Calculated properties

copper molybdate-III, -1% (001) biaxial strain / r2SCAN / magnetic moment per atom: 0.17 μ_B/atom
triclinic C₁₇H₁₄O₄ in #2 / r2SCAN+rVV10 / theoretical energy gap: 1.89 eV
orthorhombic Zn₃BeO₄ in #31, T = 300 K / r2SCAN / frequency at which the normalised accumulated lattice thermal conductivity for 100 nm crystallites reaches 50%: 91 cm-1 / frequency at which the normalised accumulated lattice thermal conductivity for 100 nm crystallites reaches 90%: 169 cm-1
orthorhombic Pd₅GaAl₂ in #65 / r2SCAN / volume per atom: 14.4 Å³ per atom
211 MAX phase Ta₂AlC / vdW-DF3-opt2 / formation energy: -0.56 eV per atom
orthorhombic Pb₁₅TiO₁₇ in #25 / r2SCAN+rVV10 / B/G: 1.80 / compressional wave velocity: 2.72 km/s / shear-wave speed c_s: 1.54 km/s / v_m: 1.71 km/s / Debye temperature: 192 K / κ_L,min: 0.46 W m-1 K-1
Ge(TeO3)2 in P21/c, F on O's site, site 4e at 0.27 0.71 0.59 / r2SCAN with HSE06 band edges / no-phonon line energy for hole trapping by the defect in charge state 0: 3.18 eV / reorganization energy for hole capture by the q = 0 defect: 1.40 eV / average phonon energy for hole capture in charge state 0: 45 meV / lower-bound estimate of the Huang–Rhys parameter S for hole trapping in charge state 0: 31.5 / classical nonradiative hole-trapping barrier (defect charge 0 before capture): 0.57 eV / PL peak position for radiative hole capture by the 0 charge state: 1.78 eV
orthorhombic YGaTe₃ in #40 / r2SCAN+rVV10 (remark: has imaginary modes; without LO-TO splitting) / highest phonon wavenumber at q = 0 (without LO–TO splitting): 223 cm-1
cubic Ba₂MnTeO₆ in #225 / PBEsol / shear modulus (VRH average): 38.15 GPa / aggregate Young's modulus Y (VRH): 104.5 GPa / elastic stiffness constant C11: 147.7 GPa / elastic stiffness constant C12: 125.9 GPa / elastic stiffness constant C44: 82.02 GPa / largest single-site spin moment (m_max): 4.276 Bohr magnetons; vs observed: ordered moment = 4.34 μB (for Mn, 2.1 K, neutron powder diffraction)
B-tantalum pentoxide, C interstitial / r2SCAN with HSE06 band edges / E(0/−1) - E_VBM: 3.79 eV / E_CBM - E(0/−1): 0.90 eV / E(−1/−2) - E_VBM: 3.95 eV / E_CBM - E(−1/−2): 0.74 eV
Ti4Co3Pd in C2/m / MACE-MPA-0 (machine-learned potential) / volume per atom: 14.0 Å³ per atom
YCo2Ga2 in I4/mmm, (100) surface, 4.0 Å film / PBEsol / theoretical energy gap: 0.00 eV